Calculated properties

| compound | space group | case | functional | result | experiment |
|---|---|---|---|---|---|
| Ni₄CuCo₃ | P4/mmm, tetragonal | - | r2SCAN meta-GGA | lattice constant a 2.450 Å; lattice constant c 14.24 Å; density 9.229 g/cm³; mean distance to the nearest neighbour 2.447 Å | - |
| MgLiPO₄ | Pnma, orthorhombic | - | r2SCAN meta-GGA | lattice constant a 10.118 Å; lattice constant b 5.891 Å; lattice constant c 4.679 Å | a = 10.147, b = 5.909, c = 4.692 Å (diffraction, on the paper's own axes) |
| rhombohedral Sb2Te3 | R-3m | - | revPBE+D3 | lattice constant a 4.236 Å; lattice constant c 29.570 Å | a = 4.262, c = 30.45 Å (tetradymite structure) |
| Li₆S₂Se | I4/mmm, tetragonal | - | r2SCAN meta-GGA | lattice constant a 4.091 Å; lattice constant c 17.39 Å; density 2.108 g/cm³; mean distance to the nearest neighbour 2.494 Å | - |
| Y₂BaO₂ | I4/mmm, tetragonal | - | r2SCAN meta-GGA | lattice constant a 3.979 Å; lattice constant c 18.38 Å; density 3.960 g/cm³; mean distance to the nearest neighbour 2.587 Å | - |
| Zn₂STe | P3m1, trigonal | +2.4% biaxial strain parallel to (112̄0) | HSE06 hybrid DFT | lattice constant a 4.153 Å; lattice constant c 20.59 Å; density 4.803 g/cm³; mean distance to the nearest neighbour 2.466 Å; shortest distance from S to its first shell of neighbours 2.369 Å; longest distance from S to its first shell of neighbours 2.517 Å | - |
| Co₈TaTi₃ | P4̄m2, tetragonal | hafnium substitutional on titanium (Hf_Ti) (next to 12 Co, 2 Ta and 2 Ti), 1 in every 6 substituted | DFT (PBEsol) | lattice constant a 4.669 Å; lattice constant c 6.605 Å; mean distance from the doped site to its 16 nearest neighbours 2.801 Å; change in volume per atom 1.313 % | - |
| AuEr | Pm3̄m, cubic | - | BLYP | lattice constant a 3.625 Å | a = 3.527 Å (diffraction) |
| defect chalcopyrite Ga₂ZnS₄ | - | - | BEEF-vdW | lattice constant a 5.393 Å; lattice constant c 10.542 Å | a = 5.274, c = 10.44 Å (thiogallate) |
| Ti₂VSiC₄ | P3m1, trigonal | -1% uniaxial strain parallel to [112̄0] | r2SCAN meta-GGA | lattice constant a 3.211 Å; lattice constant c 10.72 Å; density 3.890 g/cm³; mean distance to the nearest neighbour 1.944 Å; shortest distance from Si to its first shell of neighbours 1.878 Å; longest distance from Si to its first shell of neighbours 1.947 Å | - |
| CrHf₂Si₂ | P4/mbm, tetragonal | copper substitutional on chromium (Cu_Cr), 1 in every 6 substituted | r2SCAN meta-GGA | lattice constant a 6.438 Å; lattice constant c 3.844 Å; mean distance from the doped site to its 4 nearest neighbours 2.562 Å; change in volume per atom 0.211 % | - |
| YSc2Al3N6 | P-3m1 | - | r2SCAN meta-GGA | lattice constant a 3.077 Å; lattice constant c 15.13 Å | - |
| C₁₈H₁₅NO₂ | P2₁, monoclinic | under an applied pressure of 1.5 GPa | HSE06+D3 | lattice constant a 10.15 Å; lattice constant b 5.848 Å; lattice constant c 10.33 Å; density 1.505 g/cm³; mean distance to the nearest neighbour 1.163 Å; shortest distance from O to its first shell of neighbours 1.225 Å | C18H15NO2 (P21): a = 10.494, b = 6.123, c = 10.705 Å (single crystal, 193 K, single-crystal XRD, on the paper's own axes) |
| D022 Al₃V | - | - | r2SCAN meta-GGA | lattice constant a 3.742 Å; lattice constant c 8.236 Å; density 3.798 g/cm³; mean distance to the nearest neighbour 2.646 Å; shortest distance from Al to its first shell of neighbours 2.646 Å; longest distance from Al to its first shell of neighbours 2.782 Å | a = 3.78, c = 8.321 Å (D022) |
| Cd₃ZnSSe₂Te | Cm, monoclinic | +1% uniaxial strain parallel to [010] | HSE06 hybrid DFT | lattice constant a 14.25 Å; lattice constant b 4.312 Å; lattice constant c 7.424 Å; density 5.337 g/cm³; mean distance to the nearest neighbour 2.557 Å; shortest distance from Te to its first shell of neighbours 2.665 Å | - |
| La5As4Bi | R-3m | - | r2SCAN meta-GGA | lattice constant a 4.432 Å; lattice constant c 54.73 Å; density 6.438 g/cm³; mean distance to the nearest neighbour 3.120 Å | - |